Simulation summary

Task: estimate the r²SCAN+rVV10 result for CuTeSe4 in P2/c.
Answer: theoretical band gap 0.00 eV

Task: estimate the LDA result for Rb2KTcO4 in I-4 (under 10 GPa pressure).
Answer: theoretical band gap 0.99 eV

Task: estimate the HSE06 result for Ca2CuF8 in C2/m.
Answer: theoretical band gap 1.18 eV

When unstrained LuVO4 (I41/amd) is measured, the band gap is 3.87 eV (luminescence excitation spectra).
Task: estimate the HSE06 result for LuVO4 in I41/a (cell parameters taken from ScVO4).
Answer: theoretical band gap 4.24 eV

Task: estimate the HSE06+D3(BJ) result for C8H6Se2 in P21/c (cell parameters taken from C8H6S2).
Answer: theoretical band gap 3.09 eV

Q: What does HSE06 give for Rb3Pb2SnCl9 in P-3m1?
A: The theoretical band gap is 2.12 eV.

Task: estimate the HSE06 result for Bi3ReO8 in Ia-3.
Answer: theoretical band gap 2.12 eV

Task: estimate the r2SCAN result for a (110) film of MnRhTe (about 11 Å thick (on the ordered crystal's own axes), with Ni for the outermost Mn).
Answer: theoretical band gap 0.00 eV

Task: estimate the PBEsol+DMFT result for D023 MnPd3 in I4/mmm (remark: not the ground state).
Answer: theoretical band gap 0.00 eV

Task: estimate the DD-RSH-CAM with spin-orbit coupling result for Ba2SiS4 in P21/m.
Answer: theoretical band gap 4.88 eV

Q: What does HSE06 give for CaB2C2 in Pnnm?
A: The theoretical band gap is 0.85 eV.

Q: What does r2SCAN give for CaNiN2 in Amm2?
A: The theoretical band gap is 0.00 eV.

Task: estimate the HSE06 result for BiAlBr6 in P-1.
Answer: theoretical band gap 3.64 eV

Task: estimate the r2SCAN result for SrRh3Sb2 in C2/m.
Answer: theoretical band gap 0.00 eV

Q: What does HSE06 give for Na4CrO5 in I4?
A: The theoretical band gap is 2.58 eV.

Q: What does HSE06 give for V2W2Mo3 in C2/m?
A: The theoretical band gap is 0.00 eV.

Task: estimate the r2SCAN result for MgZrCo in Cmcm.
Answer: theoretical band gap 0.00 eV

Task: estimate the r²SCAN+rVV10 result for C10H10N6O in C2/c.
Answer: theoretical band gap 3.58 eV

Q: What does HSE06 give for Pt8Ni2ZnHg in I4/mmm?
A: The theoretical band gap is 0.00 eV.

Task: estimate the r2SCAN result for SrMg11Cu in C2/m.
Answer: theoretical band gap 0.00 eV

Q: What does r²SCAN+rVV10 give for Ge3SeS2 in C2/m?
A: The theoretical band gap is 0.13 eV.

Q: What does HSE06 give for Li2CeCmMo4O16 in P-4?
A: The theoretical band gap is 2.30 eV.

Task: estimate the HSE06 result for Au2InAlSe4 in I-4.
Answer: theoretical band gap 0.50 eV

Q: What does HSE06 give for Sc2ZrN2 in R-3m?
A: The theoretical band gap is 0.00 eV.

Task: estimate the r2SCAN result for PrRh3C in Pm-3m (remark: 4f levels left out).
Answer: theoretical band gap 0.00 eV

Task: estimate the PBEsol result for the (100) surface of ZrNi2Si2 in I4/mmm (9.3 Å film).
Answer: theoretical band gap 0.00 eV

Task: estimate the PBE0 result for InAsS4 in I-4.
Answer: theoretical band gap 3.84 eV

Q: What does r2SCAN give for Pd6Au2Si in Amm2?
A: The theoretical band gap is 0.00 eV.

As measured, LaVO4 (monoclinic monazite, P21/c) has a band gap of 3.4 eV (powder, 300 K, diffuse reflectance).
Q: What does HSE06 give for LaVO4 in I41/a?
A: The theoretical band gap is 4.68 eV.

Task: estimate the HSE12s result for Pb2CdS2Se in P-3m1 (under 3 GPa pressure).
Answer: theoretical band gap 0.99 eV

Q: What does HSE06 give for Mg4Cd10SnTe16 in Cm?
A: The theoretical band gap is 1.19 eV.

Task: estimate the r2SCAN result for CaCuGe2 in Cmcm.
Answer: theoretical band gap 0.00 eV